We ran DFT (r2SCAN) on NbTi₂C₃ in Pnma and found that its volume is 11 Å³ per atom.

When CuPt₂W in Pmmm is calculated with DFT (r2SCAN), the lowest Γ-point phonon frequency excluding acoustic modes (imaginary reported as negative) is 97.11 cm⁻¹.

We ran DFT (r2SCAN) on In₄PdCa in Cmcm and found that its superconducting critical temperature Tc at μ* = 0.10 is 0.25 K and its superconducting critical temperature Tc at μ* = 0.16 is 0.00 K.

When Ni₂CoTi in P4/mmm (-1% biaxial strain in the (001) plane) is calculated with DFT (PBEsol), the volume is 11 Å³ per atom.

We ran DFT (r2SCAN) on KBa2Ta3O10 in P4/mmm and found that its electron effective mass is 0.45 mₑ.

When MnZnMg₆O₈ in P4/mmm is calculated with r2SCAN+U, the phonon contribution to the Helmholtz free energy (T = 50 K) is 67 meV atom⁻¹, the phonon contribution to the Helmholtz free energy (T = 100 K) is 66 meV atom⁻¹, the phonon contribution to the Helmholtz free energy (T = 200 K) is 61 meV atom⁻¹, the phonon contribution to the Helmholtz free energy (T = 298 K) is 48 meV atom⁻¹, the phonon contribution to the Helmholtz free energy (T = 600 K) is -28 meV atom⁻¹ and the phonon contribution to the Helmholtz free energy (T = 1000 K) is -184 meV atom⁻¹.

We ran DFT (r2SCAN) on Sr₂Na in I4/mmm and found that its interband part of Im ε(ω) at a photon energy of 0.5 eV is 57, its interband part of Im ε(ω) at a photon energy of 0.75 eV is 45, its interband part of Im ε(ω) at a photon energy of 1 eV is 17, its interband part of Im ε(ω) at a photon energy of 1.25 eV is 8.5, its interband part of Im ε(ω) at a photon energy of 1.5 eV is 4.7 and its interband part of Im ε(ω) at a photon energy of 2 eV is 2.8.

We ran DFT (r2SCAN) on K2S3 in Cmc21 and found that its volume is 27 Å³ per atom. In experiments on K2S3 (Cmc21), the volume is 27.08 Å³/atom (diffraction).

We ran r2SCAN+rVV10 on PuCa₃Br₈ in R3̄m and found that its hole effective density of states (Nv) at 300 K is 1.5e+21 cm^-3 and its energy offset ΔE to the next same-spin valence band is 0.00 eV.

When Na6CuF8 in I4/mmm is calculated with DFT (r2SCAN), the hole effective density of states (Nv) at 300 K is 9.8e+20 cm^-3, the energy offset ΔE to the next same-spin valence band is 1.17 eV and the ΔE to VB top of opposite spin is 0.72 eV.

When ZrTiGe2Sb2 in P4mm is calculated with DFT (r2SCAN), the zz component of the Zr electric-field-gradient tensor in its principal axis system is -0.77 ×10²¹ V/m², the EFG asymmetry parameter η at the Zr site is 0.00, the unsigned quadrupole coupling constant (QCC) of Zr is 3.27 MHz, the max. NQR freq. (Zr) is 0.982 MHz, the zz component of the Ti electric-field-gradient tensor in its principal axis system is -1.96 ×10²¹ V/m² and the EFG asymmetry parameter η at the Ti site is 0.00.

When Rh₃IrHf₄As₄ in P4̄3m is calculated with hybrid DFT (HSE06), the computed bandgap energy is 0.9 eV.

We ran r2SCAN+rVV10 on Sc₃BiTe₆ in C2/m and found that its volume is 32 Å³ per atom.

We ran DFT (r2SCAN) on P in place of As at the interface of In0.5Al0.5As on In0.5Ga0.5As(001) (0.72×10¹⁴ per cm²) and found that its interfacial segregation energy relative to bulk In₀.₅Ga₀.₅As is -0.06 eV, its interfacial segregation energy relative to bulk In₀.₅Al₀.₅As is 0.00 eV and its change in band lineup (In₀.₅Al₀.₅As minus In₀.₅Ga₀.₅As) is 0.00 eV.

We ran DFT (r2SCAN) on Y3Ga2Sn2 in Immm and found that its formation energy from the elements is -0.8 eV per atom.

We ran r2SCAN+rVV10 on C₁₁H₁₄Cl₂N₂Sn in P1̄ and found that its electron effective mass is 1.90 mₑ.